* PdCuAs (space group #107): r²SCAN energy above hull (E$_{hull}$) 131 meV atom⁻¹, cohesive energy per atom 3.73 eV/atom, DOS(E$_{F}$) 0.38 per eV per atom, unenhanced Sommerfeld coefficient γ 2.67 mJ/(mol K²), D$_{calc}$ 9.28 g/cc
* Nb$_{2}$CSi (space group #44): PBEsol+DMFT γ$_{el}$ 3.716 mJ/(mol K²)
* melt-quenched amorphous In$_{2}$O$_{3}$–SnO$_{2}$–ZnO (37 mol% In$_{2}$O$_{3}$, 41.1 mol% SnO$_{2}$, 21.9 mol% ZnO): r2SCAN+rVV10 (remark: a learned potential made the glass) vibrational entropy at 300 K 2.62 k_B per atom, zero-point energy 62.5 meV atom⁻¹
* delafossite PdCoO$_{2}$ (space group #166), +1.5% uniaxial strain along [0001]: PBEsol+DMFT γ$_{el}$ 1.524 mJ/(mol K²) [measured: unstrained PdCoO2 (R-3m): Sommerfeld coefficient = 1.28 mJ/(mol K²)]
* ordered Ti$_{0.5}$Hf$_{0.5}$Ga$_{3}$ (space group #123), on the lattice of ScHfGa6: PBEsol+DMFT γ$_{el}$ 6.508 mJ/(mol K²)
* VAs2 (space group I4/mmm): PBEsol+DMFT γ$_{el}$ 6.054 mJ/(mol K²)
* SrCa2N2 (space group P-3m1): r²SCAN heat capacity at constant volume (50 K) 25.5 J/(mol K), heat capacity at constant volume (100 K) 58.5 J/(mol K), heat capacity at constant volume (200 K) 95.5 J/(mol K), heat capacity at constant volume (298 K) 109.5 J/(mol K), heat capacity at constant volume (600 K) 120.5 J/(mol K), heat capacity at constant volume (1000 K) 123.0 J/(mol K)
* Sr3La2As4 (space group C2/m): PET-MAD, harmonic, at constant volume, on a structure that the potential relaxed and DFT didn't harmonic heat capacity at 298 K by a learned potential 217.8 J/(mol K)
* CrFeGe$_{2}$ (space group #225): PBEsol+DMFT γ$_{el}$ 38.636 mJ/(mol K²)
* Ti3CAs (space group Cmcm): r²SCAN energy above hull (E$_{hull}$) 0.0 meV atom⁻¹, cohesive energy per atom 5.94 eV/atom, DOS(E$_{F}$) 0.46 per eV per atom, unenhanced Sommerfeld coefficient γ 5.45 mJ/(mol K²), D$_{calc}$ 5.59 g/cc
* VMoF$_{6}$ (space group #148): r2SCAN+U vibrational entropy at 50 K 12.0 J/(mol K), vibrational entropy at 100 K 45.6 J/(mol K), vibrational entropy at 200 K 119.2 J/(mol K), vibrational entropy at 298 K 179.2 J/(mol K), vibrational entropy at 600 K 304.0 J/(mol K), vibrational entropy at 1000 K 403.2 J/(mol K)
* Ca3N2 (space group Ia-3): r²SCAN heat capacity at constant volume (50 K) 13.0 J/(mol K), heat capacity at constant volume (100 K) 47.0 J/(mol K), heat capacity at constant volume (200 K) 90.5 J/(mol K), heat capacity at constant volume (298 K) 106.5 J/(mol K), heat capacity at constant volume (600 K) 120.0 J/(mol K), heat capacity at constant volume (1000 K) 123.0 J/(mol K) [measured: heat capacity = 114.6 J/(mol K) (α, 298 K)]